tetragonal FePd (P4/nmm)
functional: HSE06
calculated band gap: 0.00 eV

In4GaP4Bi (R3m)
functional: PBEsol
calculated band gap: 0.00 eV

cotunnite HfO$_{2}$ (Pnma), -3% strain applied along the [010] axis
functional: rMGGAC
calculated band gap: 3.68 eV
experiment: unstrained HfO2 (amorphous): band gap 5.7 eV (electron energy loss spectroscopy)

TaReB (P-62m)
functional: r2SCAN
calculated band gap: 0.00 eV

orthorhombic SrAg$_{2}$SiS$_{4}$ (I222)
functional: r2SCAN
calculated band gap: 1.15 eV
experiment: SrAg2SiS4 (tetragonal, I-42m): band gap 2.08 eV

hexagonal ScZr$_{2}$Zn$_{6}$(10-10) surface (P6/mmm), 19.2 Å slab
functional: r²SCAN+rVV10
calculated band gap: 0.00 eV

Ti3Sb (Pm-3m), (111) surface, 4.7 Å film
functional: HSE06
calculated band gap: 0.00 eV
experiment: bulk Ti3Sb (phase not stated): band gap 0 eV (a metal, no gap)

CaCd4O5 (I4/m)
functional: HSE06
calculated band gap: 1.63 eV

orthorhombic La$_{2}$GaTe (Cmcm)
functional: HSE06
calculated band gap: 0.00 eV

monoclinic CaZrTi$_{2}$O$_{7}$ (C2)
functional: HSE06
calculated band gap: 5.43 eV

monoclinic BePO$_{2}$N (Cc)
functional: r2SCAN
calculated band gap: 6.87 eV

Rb2PbCl2F4 (I4/mmm)
functional: HSE06
calculated band gap: 4.40 eV

tetragonal V$_{2}$FePtN (P4/mmm)
functional: r2SCAN
calculated band gap: 0.00 eV

orthorhombic Ti$_{2}$AgAl$_{3}$ (Cmmm)
functional: HSE06
calculated band gap: 0.00 eV

monoclinic TaPtS$_{2}$Se$_{2}$ (P2/m), at 4 GPa
functional: r²SCAN+rVV10
calculated band gap: 0.00 eV

tetragonal CuInAt$_{4}$ (I-4)
functional: r²SCAN+rVV10
calculated band gap: 0.96 eV

hexagonal SrPd$_{4}$B (P6/mmm)
functional: r2SCAN
calculated band gap: 0.00 eV

cubic Li$_{2}$EuPb (Fm-3m)
functional: r2SCAN
calculated band gap: 0.00 eV

rhombohedral CsGeCl3 (R3m), on the r2SCAN+rVV10 structure
functional: G0W0 from r²SCAN, plus r²SCAN's shift by spin-orbit coupling
calculated band gap: 3.30 eV

trigonal Rb$_{2}$Mg$_{3}$Mo$_{6}$O$_{16}$ (P-3m1)
functional: r2SCAN
calculated band gap: 1.86 eV

triclinic BaMg$_{2}$(BO$_{3}$)$_{2}$ (P-1)
functional: HSE06
calculated band gap: 5.61 eV

scheelite-type SrMoO$_{4}$ (I4$_{1}$/a)
functional: r²SCAN+rVV10
calculated band gap: 4.14 eV

orthorhombic W$_{2}$SiGe (Pmmm)
functional: HSE06
calculated band gap: 0.00 eV

orthorhombic Ca$_{11}$AlSb$_{9}$ (Iba2)
functional: HSE06
calculated band gap: 1.46 eV

tetragonal Gd$_{3}$Lu$_{4}$ScH$_{8}$O$_{8}$ (P-4m2)
functional: HSE06
calculated band gap: 4.25 eV

cubic RuGe (Pm-3m)
functional: HSE06
calculated band gap: 0.00 eV
experiment: RuGe (B20 cubic, P213): band gap 0.15 eV (ceramic, electrical resistivity)

cubic La$_{2}$InSi (Fm-3m)
functional: PBEsol
calculated band gap: 0.00 eV

trigonal KTbSnCl$_{6}$ (P-31c)
functional: HSE06
remark: 4f levels left out
calculated band gap: 4.85 eV

tetragonal Pd$_{5}$Pt (P4/mmm), keeping the Pd$_{5}$Ni lattice
functional: r2SCAN
calculated band gap: 0.00 eV

monoclinic Rb4S4SeTe (No. 8), on the lattice of Cs4TeSeS4
functional: PBEsol
calculated band gap: 1.03 eV

tetragonal NdPt$_{2}$Ge$_{2}$ (I4/mmm)
functional: LDA
calculated band gap: 0.00 eV

triclinic AgCu$_{3}$In$_{4}$Te$_{8}$ (P1)
functional: HSE06
calculated band gap: 1.00 eV